According to HSE06+SOC, electrons in Zr3Ni4Ge4 (space group Immm) has a Seebeck coefficient S at T = 300 K and doping concentration 1e+18 cm⁻³ of 10 μV/K, a Seebeck coefficient S at T = 300 K and doping concentration 1e+19 cm⁻³ of 10 μV/K, a Seebeck coefficient S at T = 300 K and doping concentration 1e+20 cm⁻³ of 9 μV/K and a Seebeck coefficient S at T = 300 K and doping concentration 1e+21 cm⁻³ of -1 μV/K.

According to r2SCAN with HSE06 band edges, the point defect O_i in orthorhombic indium oxide (space group Pbcn, #60) (at the chemical potential limit most favorable to the defect) has a charge-state +2 formation energy (EF at the VB maximum) of 1.45 eV, a charge-state 0 formation energy (EF at the VB maximum) of 3.01 eV, a charge-state -1 formation energy (EF at the VB maximum) of 5.98 eV and a charge-state -2 formation energy (EF at the VB maximum) of 8.49 eV.

At the GGA-PBEsol level, tetragonal Cu1 Tl5 Y1 (space group P4/mmm, #123) shows a calculated band-gap energy of 0.00 eV.

At the r2SCAN meta-GGA level, tetragonal La2 O5 S2 Ti2 (space group I4/mmm, #139) shows a calculated band-gap energy of 1.26 eV.

At the r2SCAN+U level, monoclinic Ba1 Cr1 F7 (space group P21/c, #14) shows a Cr NQCC (absolute value) of 30.9 MHz and a highest ν_NQR(Cr) of 16.2 MHz.

According to r2SCAN meta-GGA, orthorhombic Ge5 Ru3 Y2 (space group Ibam, #72) has a PDOS(EF) of yttrium 4d orbitals per eV per atom of Y of 0.13, a PDOS(EF) of ruthenium 4d orbitals per eV per atom of Ru of 0.21, a PDOS(EF) of germanium 4s orbitals per eV per atom of Ge of 0.010 and a PDOS(EF) of germanium 4p orbitals per eV per atom of Ge of 0.087.

According to HISS, cubic Mn1 Pt1 Rh1 Sc1 (space group F-43m, #216) has an electronic DOS in a window of about ±0.2 eV centered on the Fermi energy of 0.195 states/eV per atom, a DOS spin polarization near EF of 89.47 %, a Voigt–Reuss–Hill shear modulus of 57.35 GPa, a Young's modulus E in the Hill approximation of 153.1 GPa, an elastic constant C11 of 187.9 GPa and an elastic constant C12 of 137.4 GPa.

According to r2SCAN meta-GGA, Ba2CaO2Cl2 (space group I4/mmm) has an effective hole mass parallel to the ab plane of 1.0 m_0.

According to r2SCAN+rVV10, monoclinic Be1 Bi1 Cs1 S3 (space group P21/m, #11) has a cell volume per atom of 28.0 Å^3/atom.

At the r2SCAN+rVV10 shifted to the HSE06 gap level, monoclinic Eu1 K1 P1 S4 (space group P21/m, #11) shows a RI at 589 nm (32° from the c axis) of 2.15, a RI at 589 nm (vibration direction 14° from a) of 2.27 and a refractive index nb at 589 nm of 2.29.

According to r2SCAN meta-GGA, VNi6In (space group P4/mmm) has a bulk modulus K of 203 GPa.

According to an optimally tuned hybrid (PBE-based, with a spin-orbit correction), SrCaLaBiO6 (space group Pc) has a calculated difference between the minimum direct gap and the fundamental gap with the optimally tuned hybrid functional of 0.21 eV.

At the r2SCAN+D4 level, rhombohedral Pt1 Te1 (space group R-3m, #166) shows a cell volume per atom of 23.0 Å^3/atom. Measurements on it find a volume of 22.65 Å³/atom (diffraction).

According to r2SCAN meta-GGA, MgPtAl4 (space group Cmcm) has a DOS(EF) (with SOC) of 0.29 per eV per atom and an E_coh (SOC) of 4.01 eV atom⁻¹.

According to r2SCAN meta-GGA, monoclinic hafnium oxide (+4.5% shear, axes [100] and [010]) has a total (electronic + ionic) dielectric constant of 18.2. When unstrained HfO2 (monoclinic, P21/c) is measured, the static permittivity is 17.

At the r2SCAN with HSE06 band edges level, the point defect v_Hf in monoclinic Ca2 Hf1 O6 Zr1 (space group P21/c, #14) (at the chemical potential limit most favorable to the defect) shows a charge-state -4 formation energy (EF at the VB maximum) of 14.41 eV.

According to DFT-LDA, trigonal Bi2 Pb2 S5 (space group P3m1, #156) (P3m1-ordered, unlike-pair fraction 36%) (remark: doubtful: it includes the strain energy of another functional's geometry) has a total energy with respect to the P-3m1 configuration with 29% unlike-atom pairs of 17.60 meV per atom.

At the r2SCAN+U+rVV10 level, Rb2KMnCl6 (space group P21/c) shows a formation energy relative to the convex hull of 34 meV per atom and a mass density of 2.73 g/cm^3.

At the r2SCAN meta-GGA level, rhombohedral gallium selenate (space group R-3, #148) shows a mean onsite force constant of the gallium atoms of 256 N/m, a mean onsite force constant of the selenium atoms of 952 N/m and a mean onsite force constant of the oxygen atoms of 286 N/m.

At the r2SCAN meta-GGA level, orthorhombic Ca1 Ir1 Pt1 (space group Imma, #74) shows an interband ε2 at 0.5 eV of 49, an interband ε2 at 0.75 eV of 55, an interband ε2 at 1 eV of 46, an interband ε2 at 1.25 eV of 47, an interband ε2 at 1.5 eV of 46 and an interband ε2 at 2 eV of 23.

At the r2SCAN meta-GGA level, monoclinic C5 Ca4 Co2 Cr1 (space group C2/m, #12) shows a mass density of 3.34 g/cm^3.

According to r2SCAN meta-GGA, tetragonal Mg1 Pt6 Zr1 (space group P4/mmm, #123) has a CIE 1976 lightness of 80, an a* (CIELAB colour) of 2, a CIELAB b* of -8 and a chroma C* of 8.

At the r2SCAN meta-GGA level, the orthorhombic Mn2 Rh1(151) surface (space group Cmcm, #63) shows a work function of 4.29 eV.

At the r2SCAN+rVV10 level, hexagonal Dy5 Sb3 (space group P63/mcm, #193) shows an E_f of -1.12 eV atom⁻¹.

According to r2SCAN meta-GGA, orthorhombic Cu6 Hf1 Zn5 (space group Cmmm, #65) has a bare Drude plasma energy of 4.87 eV, an unscreened plasma energy (minimum over polarisation directions) of 3.74 eV, a lowest plasmon frequency of 14.06 eV, a plasmonic quality factor −ε1/ε2 at 633 nm of 0.26, a solar absorptance of an opaque sample of 34 % and a visible transmittance T_vis at a film thickness of 10 nm of 17 %.

According to r2SCAN meta-GGA, Hf2Zn2Ga (space group Cmmm) has an EFG Vzz (Hf) of -18.7 ×10²¹ V/m², an asymmetry parameter of the electric field gradient at Hf of 0.31, a Hf NQCC (absolute value) of 1523 MHz, a highest ν_NQR(Hf) of 323 MHz, an EFG Vzz (Zn) of 3.26 ×10²¹ V/m² and an asymmetry parameter of the electric field gradient at Zn of 0.99.

According to HSE06 hybrid DFT, the orthorhombic Nb2 Ni4 O9(101) surface (space group Pbcn, #60) (terminated by O (out of 5 O) over O, Ni, 4 O (out of 5 O), Nb, Ni, Ni2Nb, 6 O, Ni2Nb, Ni, Nb and 5 O, from the bulk band edges) has a surface electron affinity χ of 3.83 eV.

At the r2SCAN meta-GGA level, hexagonal Ag3 Au1 (space group P63/mmc, #194) shows an electrical resistivity at 300 K of 3.0 μΩ·cm.

At the r2SCAN+rVV10 with HSE06 band edges level, tetragonal Cu2WS4(001)/cubic Cu3NbSe4(100) shows a valence band discontinuity ΔEv (positive if higher in Cu2WS4) of -1.14 eV and a conduction band discontinuity ΔEc (positive if higher in Cu2WS4) of -0.99 eV.

At the r2SCAN+rVV10 level, cadmium telluride shows a mass density of 5.75 g/cm^3, an E_compound − E_competing phases of -287 meV per atom and an atomisation energy per atom of 2.43 eV atom⁻¹. In the lab, it shows a density of 5.854 g/cm³ (zincblende) and a cohesive energy of 96 kcal/mol (four-coordinate structure).

According to r2SCAN meta-GGA, orthorhombic Ge2 Ir1 Zn1 (space group Cmcm, #63) has a reflectance at a wavelength of 450 nm of 46 %, a reflectance at a wavelength of 550 nm of 50 %, a reflectance at a wavelength of 633 nm of 48 % and a reflectance at a wavelength of 650 nm of 48 %.

According to r2SCAN meta-GGA, monoclinic Ga8 Pt2 Rh1 (space group C2/m, #12) has a width of the hyperbolic region of 0.00 eV and an average interband contribution to Im(ε) in the 800–2500 nm range of 46.